DFT results

* I4/mmm In(001) on Fm-3m GeTe(100): r2SCAN+rVV10 shortest distance across 2.87 Å, interface dipole -0.19 eV
* GaHfF5 [C2/c]: r2SCAN meta-GGA theoretical band gap 4.51 eV
* Ag3Au4Al [P4/mmm]: r2SCAN meta-GGA colour CIELAB (L*) 93, colour CIELAB (a*) -4, colour CIELAB (b*) 10, colour CIELAB (C*) 11
* La(CN2)F [P21/m]: HSE06 hybrid DFT theoretical least direct gap 4.48 eV, theoretical band gap with spin-orbit coupling 4.19 eV
* Ta2Nb3Ru [Cmmm]: r2SCAN meta-GGA field gradient Vzz (Ru) -3.26 ×10²¹ V/m², field gradient's asymmetry (Ru) 0.48, quadrupole coupling size (Ru) 36.3 MHz, highest NQR line (Ru) 10.5 MHz
* LiMgFeO3 [Imm2], uniaxial strain ∥ [001]: -1.5%: DFT (PBEsol) (remark: doubtful: it relaxed to a cell whose proportions differ from the given one's by over 8%) net moment 0.00 μB/atom
* Cu2CdGeTe2Se2 (111) [Fmm2], outermost layer half a layer of Se, subsurface Cd: r2SCAN+rVV10 work function 4.98 eV
* Y2Co17C [C2/m]: r2SCAN meta-GGA energy of formation -0.04 eV/atom
* TiSi2C3 [P3m1], at 10 GPa: M06-2X theoretical band gap 3.83 eV
* BaAuSi [P-6m2]: MS-PBEl density of states within about 0.4 eV of the Fermi level 0.652 states/eV per atom
* Sc5Cu4In [P4/mmm]: r2SCAN meta-GGA bulk modulus 90 GPa
* Tl2UOs3O12 [R-3m]: r2SCAN meta-GGA theoretical band gap 0.00 eV
* Bi3O4Cl [C2/c]: HSE06 hybrid DFT theoretical least direct gap 3.63 eV, theoretical band gap with spin-orbit coupling 3.36 eV, theoretical least direct gap with spin-orbit coupling 3.36 eV; vs experiment: optical gap = 2.79 eV (at an unstated temperature, on a powder)
* Ti2ZrNi4Sb4 [I-42m]: HSE06 hybrid DFT highest zone-centre vibration of the computed cell 275.9 cm⁻¹
* PdGeO4 [C2/m], vacancy on the Ge sublattice (VGe), in equilibrium with the host's decomposition products: r2SCAN+rVV10 with HSE06 band edges formation energy with Fermi level in mid gap 4.54 eV
* NiTe2(0001)/Ta(110): r2SCAN+rVV10 work of separation 2.51 J/m², shortest distance across 2.74 Å, contact potential -0.31 eV
* Tl2CrHf2S6 [C2/m]: r2SCAN shifted to the HSE06 gap refractive index at long wavelengths 2.84, electronic permittivity 8.04, refractive index at 589 nm 2.35, birefringence at long wavelengths 0.194, birefringence at 589 nm 0.542, onset of direct absorption at 1 per μm 1.33 eV
* YSc2Te4 [C2/m], (001) surface, 19.2 Å film: HSE06 hybrid DFT work function 4.60 eV
* Ca2Ni3Sn5 [Ibam]: r2SCAN meta-GGA states at the Fermi level per eV per atom of its element (Ca 3d) 0.29, states at the Fermi level per eV per atom of its element (Ni 3d) 0.37, states at the Fermi level per eV per atom of its element (Sn 5s) 0.056, states at the Fermi level per eV per atom of its element (Sn 5p) 0.30
* V4Fe2NiPtSn4 [I-4]: DFT (PBEsol) volume 16.6 Å³/atom
* Mg2ZnTeO6 [R3]: r2SCAN meta-GGA electron mass (in the ab plane) 0.41 m_e, electron mass (along c) 0.37 m_e
* CaNiCN [P4/nmm]: r2SCAN meta-GGA interband ε2 (3 eV) 9.1, interband ε2 (5 eV) 3.6
* Be2SiO4 [R-3]: HSE06 hybrid DFT theoretical least direct gap 7.97 eV; vs experiment: band gap = 8.5 eV (single crystal, 300 K, estimate from VUV reflection and luminescence excitation spectra)
* MgIr3P2 [C2/m]: r2SCAN meta-GGA unscreened plasma energy of free electrons 2.93 eV, least unscreened plasma energy over polarisations 1.68 eV, lowest plasmon 22.64 eV, sunlight absorbed by an opaque piece 51 %, daylight through a 10 nm film 25 %, width of hyperbolic range 0.00 eV